Task: estimate the r²SCAN result for PtPd<sub>3</sub> [P-6m2, No. 187].
Answer: magnetization 0.32 T and spin polarization at the Fermi level -59 %

Task: estimate the r²SCAN result for Co<sub>3</sub>Zr<sub>2</sub>Y [P4/mmm, No. 123].
Answer: magnetization 0.26 T and spin polarization at the Fermi level 45 %

Task: estimate the r²SCAN result for Fe<sub>5</sub>MnSc<sub>2</sub>B<sub>2</sub> [P4/mbm, No. 127].
Answer: magnetization 1.16 T and spin polarization at the Fermi level -44 %

Task: estimate the r²SCAN+U result for ZnNiMnO4 [P4122].
Answer: magnetization 0.16 T
Measurements on ZnNiMnO4 (spinel, Fd-3m) find a saturation moment per atom of 0.124 μB (4.2 K).

Q: What does r²SCAN+U give for Tl2UBr2Cl4 [C2/m]?
A: The magnetization is 0.078 T.

Q: What does r²SCAN+U give for Ti<sub>2</sub>LaBaO<sub>6</sub> [P4/mmm, No. 123]?
A: The magnetization is 0.093 T and the spin polarization at the Fermi level is 98 %.

Q: What does r²SCAN+U+rVV10 give for MnMg<sub>5</sub>Cl<sub>12</sub> [C2/m, No. 12]?
A: The magnetization is 0.15 T.

Task: estimate the r²SCAN result for Np<sub>3</sub>Si<sub>2</sub> [P4/mbm, No. 127].
Answer: magnetization 1.33 T and spin polarization at the Fermi level 56 %

Q: What does r²SCAN+U give for NiBaF<sub>5</sub> [P2<sub>1</sub>2<sub>1</sub>2<sub>1</sub>, No. 19]?
A: The magnetization is 0.12 T.

Q: What does r²SCAN give for Au<sub>4</sub>Mn [I4/m, No. 87]?
A: The magnetization is 0.60 T and the spin polarization at the Fermi level is -5 %.
In the lab, it shows a net moment of 0.82 μB/atom (at 4 K, by SQUID magnetometry, on a polycrystal).

Q: What does r²SCAN+U give for Cu9V4O18Cl2 [P-1]?
A: The magnetization is 0.079 T.

Task: estimate the r²SCAN result for NpMnMg<sub>2</sub>O<sub>8</sub> [Cmmm, No. 65].
Answer: magnetization 0.18 T

Task: estimate the r²SCAN result for InAgZrSc [F-43m, No. 216].
Answer: magnetization 0.17 T and spin polarization at the Fermi level 16 %

Q: What does r²SCAN give for SnMnZr [P6<sub>3</sub>/mmc, No. 194]?
A: The magnetization is 0.68 T and the spin polarization at the Fermi level is -7 %.

Task: estimate the r²SCAN result for Pt<sub>2</sub>Co<sub>7</sub>La<sub>3</sub> [R-3m, No. 166].
Answer: magnetization 0.10 T and spin polarization at the Fermi level -19 %

Q: What does r²SCAN give for Nb7Ni6 [R-3m]?
A: The magnetization is 0.069 T and the spin polarization at the Fermi level is -21 %.

Task: estimate the r²SCAN result for AlFe<sub>2</sub> [Pnma, No. 62].
Answer: magnetization 1.53 T and spin polarization at the Fermi level -32 %

Q: What does r²SCAN give for ScHf3Co4 [Pmmm]?
A: The magnetization is 0.29 T and the spin polarization at the Fermi level is 67 %.